First-principles data

Crystal  Space group  Case  Functional  Remark  Result  lab value
Ca3Hf2ZrN6  C2/m  -  DFT-PBEsol  -  aggregate compressional wave velocity VP 7.159 km s⁻¹; transverse wave speed cT in a polycrystalline solid 4.410 km s⁻¹; θD^el 618.7 K  -
Na5AgO4 (sodium silver oxide)  C2/m  -  DFT-r2SCAN  -  calculated electronic band gap 1.61 eV  -
Ca2AuSi3 (calcium gold silicide)  Fmmm  -  DFT-r2SCAN  -  unscreened plasma frequency 2.03 eV; square root of the mean-square Fermi velocity 5.46 ×10⁵ m/s; ρλ 66.2 ×10⁻¹⁶ Ω m²; ħω_p,min 1.63 eV; max. plasma freq. 2.39 eV; ρλ along the most favorable axis 49.8 ×10⁻¹⁶ Ω m²  -
Y3Ir2In3 intermetallic  P-62m  -  DFT-r2SCAN  -  density of states at the Fermi level with spin-orbit coupling 0.54 per eV per atom  -
RhRuO4 (rhodium ruthenium oxide)  I41md  -  DFT-r2SCAN  -  spectral reflectance R(λ) at 450 nm 27 %; spectral reflectance R(λ) at 550 nm 29 %; spectral reflectance R(λ) at 633 nm 37 %; spectral reflectance R(λ) at 650 nm 38 %  -
Ba2PbF6  Immm  -  MS-B86bl  -  harmonic average of the effective mass of holes over crystal directions 3.323 m0  -
CsRbCuAs  Ama2  -  r²SCAN+rVV10  -  average electron effective mass 0.50 m0  -
Fe4Ni5Pt3 intermetallic  Cmm2  -  DFT-r2SCAN  -  magnetization M 1.39 Bohr magnetons per atom  -
LaCo2Ge2 (lanthanum cobalt germanide)  I4/mmm  -  HSE12  -  calculated electronic band gap 0.00 eV  -
NbAu8 intermetallic  I4/mmm  -  DFT-r2SCAN  -  density of states at the Fermi level with spin-orbit coupling 0.42 per eV per atom  -
Ni2IrPt2 intermetallic  R-3m  -  DFT-r2SCAN  -  formation energy from the elements 0.00 eV/atom  -
NbS3-I  -  electrons in the conduction band  HSE06+SOC  -  (S²σ/τ)_max at T = 300 K subject to abs(S) ≥ 100 μV/K 8.2 ×10¹⁰ W/(m K² s)  -
LuTaO4  P21/c  -  DFT-r2SCAN  without LO-TO splitting  highest-frequency Γ mode without LO–TO splitting 869 cm^-1  -
CeFe2Si2 (cerium iron silicide)  I4/mmm  -  DFT-r2SCAN  -  highest phonon frequency ω_max 390 cm^-1; mean vibrational frequency 221 cm^-1; Debye temperature from the mean lattice vibrational frequency 423 K; width of the largest phonon bandgap 36 cm^-1; zero-point vibrational energy (ZPVE) 41.0 meV atom⁻¹; cv at 298 K 0.364 J g⁻¹ K⁻¹  -
RbCu2MoBr8  P-1  -  r²SCAN+U+rVV10  -  hole effective mass at 2 degrees from the crystallographic a direction 1.9 m0; mh* at 16° from [01−1] 15 m0; mh* at 6° from [011] 28 m0  -
thiourea (CH4N2S)  Pnma  -  r²SCAN+rVV10  -  hull distance 20 meV atom⁻¹; cohesive energy Ec 3.97 eV/atom; mass per unit volume 1.53 g/cc  -
C8H10N4NiO6S2  P-1  -  r²SCAN+rVV10  -  elastic tensor component C44 25.1 GPa; elastic tensor component C55 21.4 GPa; elastic tensor component C66 27.0 GPa; elastic tensor component C14 1.5 GPa; elastic tensor component C15 -9.5 GPa; elastic tensor component C16 -24.6 GPa  -
RbAuScTe3  P21/m  -  r²SCAN+rVV10  -  Sc quadrupolar coupling magnitude 9.65 MHz; highest-frequency Sc NQR line 1.97 MHz  -
BeO (beryllium oxide)  P63/m  -  DFT-r2SCAN  -  F_vib including zero-point energy at 50 K 115 meV atom⁻¹; F_vib including zero-point energy at 100 K 114 meV atom⁻¹; F_vib including zero-point energy at 200 K 112 meV atom⁻¹; F_vib including zero-point energy at 298 K 107 meV atom⁻¹; F_vib including zero-point energy at 600 K 62 meV atom⁻¹; F_vib including zero-point energy at 1000 K -45 meV atom⁻¹  -
Cs5 I1 O6  C2/m  -  r²SCAN+SOC  -  VB spin splitting 0.00 meV; valence-band spin-splitting constant 0.00 eV Å; spin-splitting energy ΔE (CB) 0.00 meV; SOC-induced spin-splitting parameter α (conduction band) 0.00 eV Å  -
Sc5Cu4Ga intermetallic  P4/mmm  -  DFT-r2SCAN  -  ε″ (interband, 3 eV) 9.7; ε″ (interband, 5 eV) 9.0  -
monoclinic EuPO4  -  -  vdW-DF2  -  formation energy from the elements -2.88 eV/atom  formation enthalpy -1870 kJ/mol, or -3.231 eV/atom (powder, 298 K, oxide melt solution calorimetry)
CaPbMn2F8 (calcium lead manganese fluoride)  Cmmm  -  r²SCAN+U  -  electron effective mass along b 0.92 m0; electron effective mass me* along the a direction 1.0 m0; effective electron mass in the c direction 1.8 m0  -
Ba6InGe2 (barium indium germanide)  Immm  -  DFT-r2SCAN  -  average Bader volume of Ba 37.6 Å³; average Bader volume of In 66.6 Å³; average Bader volume of Ge 43.4 Å³  -